Task: estimate the GGA-PBEsol result for Nb3W intermetallic (Fm-3m).
Answer: isotropically averaged linear thermal expansion coefficient (TEC) at 300 K 6.376 ppm/K, Grüneisen constant γ at 300 K 1.732, heat capacity at constant pressure (300 K) 98.08 J/(mol K) and entropy at 298.15 K 132.24 J/(mol K)

Task: estimate the GGA-PBEsol result for rock-salt CHf.
Answer: isotropically averaged linear thermal expansion coefficient (TEC) at 300 K 5.270 ppm/K, Grüneisen constant γ at 300 K 1.577, heat capacity at constant pressure (300 K) 37.92 J/(mol K) and entropy at 298.15 K 39.16 J/(mol K)
Experimentally, it has a linear thermal expansion coefficient of 6.59 10⁻⁶/K (polycrystal, 298 to 885 K, interferometric dilatometry), a heat capacity of 37.4 J/(mol K) (B1) and a standard entropy of 40.1 J/(mol K) (298 K).

Task: estimate the GGA-PBEsol result for ordered Ta0.75Nb0.25P (C2).
Answer: isotropically averaged linear thermal expansion coefficient (TEC) at 300 K 5.047 ppm/K, Grüneisen constant γ at 300 K 1.402, heat capacity at constant pressure (300 K) 43.16 J/(mol K) and entropy at 298.15 K 46.82 J/(mol K)

Q: What does PET-OMAD-S (machine-learned potential) give for rock-salt FNa (Fm-3m)?
A: The isotropically averaged linear thermal expansion coefficient (TEC) at 300 K is 34.92 ppm/K, the Grüneisen constant γ at 300 K is 1.618, the heat capacity at constant pressure (300 K) is 47.70 J/(mol K) and the entropy at 298.15 K is 52.28 J/(mol K).
When FNa (Fm-3m) is measured, the linear thermal expansion coefficient is 36 10⁻⁶/K (293 K), the Grüneisen parameter is 1.51 (298 K), the heat capacity is 46.8 J/(mol K) (298 K) and the standard entropy is 51.2 J/(mol K) (cubic, 298 K).

Q: What does GGA-PBEsol give for ordered Sr2.5Ca0.5NBi (I4/mmm)?
A: The isotropically averaged linear thermal expansion coefficient (TEC) at 300 K is 13.53 ppm/K, the Grüneisen constant γ at 300 K is 1.382, the heat capacity at constant pressure (300 K) is 119.65 J/(mol K) and the entropy at 298.15 K is 194.95 J/(mol K).

Q: What does GGA-PBE give for rock-salt PbSe (pressure: 6 GPa)?
A: The isotropically averaged linear thermal expansion coefficient (TEC) at 300 K is 11.17 ppm/K, the heat capacity at constant pressure (300 K) is 49.68 J/(mol K) and the entropy at 298.15 K is 94.82 J/(mol K).
Experimentally, PbSe (Fm-3m) at ambient pressure has a standard entropy of 102.5 J/(mol K) (298 K). Experimentally, PbSe (cubic, Fm-3m) at ambient pressure has a heat capacity of 50 J/(mol K) (single crystal). Experimentally, PbSe (rock-salt, Fm-3m) at ambient pressure has a linear thermal expansion coefficient of 19.5 10⁻⁶/K (300 K).

Task: estimate the GGA-PBEsol result for IrRh3Al4 (Im-3m).
Answer: isotropically averaged linear thermal expansion coefficient (TEC) at 300 K 8.376 ppm/K, Grüneisen constant γ at 300 K 1.974, heat capacity at constant pressure (300 K) 181.92 J/(mol K) and entropy at 298.15 K 204.64 J/(mol K)

Q: What does GGA-PBEsol give for AlB2P3 (Imm2)?
A: The isotropically averaged linear thermal expansion coefficient (TEC) at 300 K is 3.132 ppm/K, the Grüneisen constant γ at 300 K is 0.604, the heat capacity at constant pressure (300 K) is 104.04 J/(mol K) and the entropy at 298.15 K is 84.96 J/(mol K).